Formula  Symmetry  Case  Functional  Remark  Result  lab value
Nb3Se5Cl7  P2_1/m  -  HSEsol  -  lattice constant a 8.163 Å; lattice constant b 12.523 Å; lattice constant c 8.263 Å; cell angle β 110.21 degrees  -
KLiCrO4  I-4  under biaxial strain of -1% in the (001) plane  HSE  -  lattice constant a 5.501 Å; lattice constant c 8.116 Å; density 2.191 g/cm³; mean distance to the nearest neighbour 1.837 Å; shortest distance from O to its first shell of neighbours 1.629 Å; longest distance from O to its first shell of neighbours 1.629 Å  -
B2 CoGa  -  calcium-on-gallium substitution, 25% Ca doping  r²SCAN  -  lattice constant a 2.942 Å; mean distance from the doped site to its 8 nearest neighbours 2.548 Å; change in volume per atom 10.72 %  -
C12H6Se6  C2/c  -  r2SCAN+D3(BJ)  doubtful: two programs disagree under rVV10  lattice constant a 24.01 Å; lattice constant b 10.60 Å; lattice constant c 5.724 Å  a = 24.64, b = 11.077, c = 5.64 Å (single crystal, 295.02 K, single-crystal X-ray diffraction, on the paper's own axes)
Ba3La4O9  R3  -  r²SCAN  -  lattice constant a 6.364 Å; lattice constant c 27.07 Å; density 5.831 g/cm³; mean distance to the nearest neighbour 2.406 Å; mean distance from Ba to its 3 nearest neighbours 2.649 Å  -
HoAu3  Pmmn  -  PBE+D3  -  lattice constant a 4.967 Å; lattice constant b 6.044 Å; lattice constant c 5.101 Å  a = 4.966, b = 6.06, c = 5.086 Å (diffraction, on the paper's own axes)
ordered CdS0.75Se0.25  Cm  -  r²SCAN  -  lattice constant a 13.94 Å; lattice constant b 4.200 Å; lattice constant c 7.275 Å; density 4.949 g/cm³; mean distance to the nearest neighbour 2.555 Å; β of the conventional cell 100.0 °  -
CaAgZn2  R3m  -  r²SCAN  -  lattice constant a 4.413 Å; lattice constant c 15.10 Å; density 5.450 g/cm³; mean distance to the nearest neighbour 2.705 Å  -
LaSe2  Immm  +0.75% biaxial strain in the (010) plane  r²SCAN  -  lattice constant a 4.392 Å; lattice constant b 5.849 Å; lattice constant c 14.07 Å; density 5.456 g/cm³; mean distance to the nearest neighbour 2.763 Å; shortest distance from La to its first shell of neighbours 2.953 Å  -
LiInSi2O6  C2/c  -  r²SCAN  -  lattice constant a 9.811 Å; lattice constant b 9.103 Å; lattice constant c 5.392 Å; density 4.035 g/cm³; mean distance to the nearest neighbour 1.704 Å; β of the conventional cell 110.6 °  a = 9.807, b = 9.055, c = 5.383 Å (powder, 295 K, X-ray diffraction, on the paper's own axes)
LaBiAl2O6  R32  Pb substituting for Bi, 1 in 4  r²SCAN  -  lattice constant a 5.365 Å; lattice constant c 13.06 Å; mean distance from the doped site to its 3 nearest neighbours 2.384 Å; change in volume per atom 0.220 %  -
ordered Hf1.5Zr0.5Co  Pmc2_1  -  r²SCAN  -  lattice constant a 4.391 Å; lattice constant b 7.791 Å; lattice constant c 6.341 Å  -